When β-LiAl (+1% (001) biaxial strain) is calculated with r2SCAN meta-GGA, the intrinsic resistivity at 300 K is 37 μΩ·cm. Experimentally, unstrained LiAl (Fd-3m) has a resistivity of 27 μΩ cm (295 K).

We ran DFT (PBEsol) on δ-AuSn (space group P6_3/mmc, no. 194) and found that its intrinsic resistivity at 300 K is 11 μΩ·cm. As measured, it has a resistivity of 8 μΩ cm (298 K).

We ran DFT (PBEsol) on Ti4ZnInC2 (space group P-6m2, no. 187) and found that its intrinsic resistivity at 300 K is 26 μΩ·cm.

We ran r2SCAN meta-GGA on KCu2S2 (space group I4/mmm, no. 139) and found that its intrinsic resistivity at 300 K is 49 μΩ·cm.

We ran r2SCAN meta-GGA on TiCoAl5 (space group P4/mmm, no. 123) and found that its intrinsic resistivity at 300 K is 11 μΩ·cm.

When RuIrAgCu (space group P3m1, no. 156) is calculated with DFT (PBEsol), the intrinsic resistivity at 300 K is 13 μΩ·cm.

We ran r2SCAN meta-GGA on BiThTe (space group P4/nmm, no. 129) and found that its intrinsic resistivity at 300 K is 23 μΩ·cm.

When TiVB2 (space group P4/mmm, no. 123) is calculated with r2SCAN meta-GGA, the intrinsic resistivity at 300 K is 7 μΩ·cm.

When TaMoCO (space group P3m1, no. 156) (lattice fixed to that of TaMoCN) is calculated with DFT (PBEsol), the intrinsic resistivity at 300 K is 66 μΩ·cm.

We ran r2SCAN meta-GGA on TaNb2 (space group Fd-3m, no. 227) and found that its intrinsic resistivity at 300 K is 30 μΩ·cm.

We ran r2SCAN meta-GGA on rock-salt TiN (space group Fm-3m) and found that its intrinsic resistivity at 300 K is 16 μΩ·cm. When it is measured, the resistivity is 21.7 μΩ cm (fcc, 293 K).

When δ-WC (at a pressure of 7.5 GPa) is calculated with r2SCAN meta-GGA, the intrinsic resistivity at 300 K is 12 μΩ·cm. Experiment gives WC (P-6m2) at ambient pressure a resistivity of 19 μΩ cm.